Holes in CaSn4Te5 in Immm was studied in HSE06 + SOC, where its maximum S²σ/τ at 300 K for abs(S) ≥ 100 μV/K equals 2.4 ×10¹⁰ W/(m K² s).
Within r2SCAN, BaCu4F12 in Im-3m is found to have a formation energy from the elements of -2.16 eV per atom.
tetragonal YMg30CrO32 in P4/mmm, No. 123 was studied in HSE06, where its calculated band gap equals 0.59 eV.
orthorhombic Ba2NiSn3 in Fmmm, No. 69 was studied in r2SCAN, where its reflectivity (450 nm) equals 39 %, its reflectivity (550 nm) equals 41 %, its reflectivity (633 nm) equals 40 % and its reflectivity (650 nm) equals 40 %.
hexagonal La2RuAl in P63cm, No. 185 was studied in r2SCAN, where its nearest-neighbour La–Ru distance equals 2.54 Å and its nearest-neighbour Ru–Al distance equals 2.72 Å.
Within r²SCAN with HSE06 band edges, Va_F in triclinic BaY2Si2O7F2 in P-1, No. 2 (most favourable growth environment for this defect, position 2i, (x, y, z) = (0.35, 0.48, 0.07)) (remark: further charges may be stable) is found to have a formation energy (charge +1, Fermi level at VBM) of -3.79 eV, a formation energy (charge 0, Fermi level at VBM) of 1.56 eV and a formation energy (charge -1, Fermi level at VBM) of 7.70 eV.
Within r2SCAN, orthorhombic CaY2Ge4O12 in Cmme, No. 67 is found to have a nearest-neighbour Ge–O distance of 1.71 Å, a nearest-neighbour Y–O distance of 2.20 Å and a nearest-neighbour Ca–O distance of 2.27 Å.
orthorhombic AuSn4(010)/PbFCl-type LaSF(001) was studied in r²SCAN+rVV10 with HSE06 band edges (remark: this method failed a lab check: a barrier's change between two metals on one substrate), where its φBn equals -0.0650 eV and its φBp equals 2.42 eV.
Within HSE06, cubic RbSrHgBi in F-43m, No. 216 is found to have a calculated direct gap Eg^dir of 1.22 eV, a calculated band-gap energy (incl. SOC) of 0.70 eV and a calculated minimum direct band gap with spin-orbit coupling of 0.70 eV.
rhombohedral Ba2ScNbS6 in R-3m, No. 166 was studied in r2SCAN, where its mean net atomic charge of Ba from Bader analysis equals 1.58 e, its mean net atomic charge of Sc from Bader analysis equals 1.83 e, its mean net atomic charge of Nb from Bader analysis equals 2.10 e and its mean net atomic charge of S from Bader analysis equals -1.18 e.
SmPd2Ge2 in I4/mmm was studied in r2SCAN, where its pressure coefficient of the highest-frequency mode equals 4.9 cm-1/GPa, its Grüneisen parameter of the highest-frequency mode equals 2.36, its minimum mode Grüneisen parameter γ_min (ω ≥ 50 cm-1) equals 1.85 and its bulk modulus B equals 120 GPa.
orthorhombic NbCoAl in Amm2, No. 38 was studied in r2SCAN, where its mass density equals 7.05 g/cm3.
rhombohedral BaSn2Sb2 in R-3m, No. 166 was studied in r²SCAN+rVV10, where its shear modulus equals 26.9 GPa, its tensile modulus equals 65.5 GPa, its Poisson ratio equals 0.22, its mass density equals 6.05 g/cm3, its K equals 38.2 GPa and its elastic anisotropy index Aᵁ equals 1.6.
Within r²SCAN+U, MgTi14O25 in C2/c is found to have a volume of 11.8 Å³/atom.
Within r2SCAN, CrNi7 in P4/mmm is found to have a minimum Ni–Ni interatomic distance of 2.46 Å and a nearest-neighbour Cr–Ni distance of 2.48 Å.
monoclinic Pd2Cu2Ag3 in Cm, No. 8 was studied in EAM (force field), where its GH equals 36.98 GPa, its VRH-averaged elastic modulus E equals 101.8 GPa, its highest Γ-point phonon frequency of the simulation cell equals 192.0 1/cm, its enthalpy of mixing ΔH_mix from the C2/m end members Pd2Ag5 and Pd2Cu5 equals 22.56 meV per atom, its polycrystalline Poisson's ratio ν (Hill average) equals 0.376 and its polycrystalline longitudinal sound velocity equals 4.218 km/s.
rhombohedral Tl2Mg(SeO3)2 in R-3m, No. 166 was studied in r²SCAN shifted to the HSE06 gap + SOC, where its refractive index n (λ → ∞) equals 2.11, its optical permittivity ε_opt equals 4.46, its n at 589 nm equals 2.19, its optical anisotropy Δn in the long-wavelength limit equals 0.049, its Δn(589 nm) equals 0.039 and its Abbe number equals 19.
Within r2SCAN, monoclinic LiMg3Ga3 in C2/m, No. 12 is found to have a bulk elastic modulus of 47 GPa.
Within r²SCAN+rVV10, tetragonal MgGa2Te4 in P-42m, No. 111 (T = 300 K) is found to have an intragranular κ_lat along the a axis (grain size 100 nm) of 4.2 W/(m·K), a phonon thermal conductivity in the b direction inside one 100 nm grain of 4.2 W/(m·K) and a c-axis κph within one 100 nm crystallite of 1.9 W/(m·K).
CoTiO3 in R-3 was studied in r²SCAN+U (remark: without LO-TO splitting), where its ω_max(Γ) equals 694 1/cm. Measurements on CoTiO3 (R-3) find a highest zone-centre phonon of 695 cm⁻¹ (powder, Raman spectroscopy).
Na2Al2P2S in C2/m was studied in HSE06, where its calculated Eg^dir equals 3.028 eV.
Within r2SCAN, tetragonal B3As2Sb in I-4m2, No. 119 (at 5 gigapascals) (remark: without LO-TO splitting) is found to have an ω_max(Γ) of 723 1/cm.
Within r2SCAN, Zr2AuP in R-3m is found to have a bulk elastic modulus of 130 GPa.
cubic NbFeSb in F-43m, No. 216 was studied in r²SCAN+D4, where its unit cell dimension a equals 5.911 Å. Measurements on it find a = 5.949 Å (polycrystal, 95.1% dense, X-ray diffraction).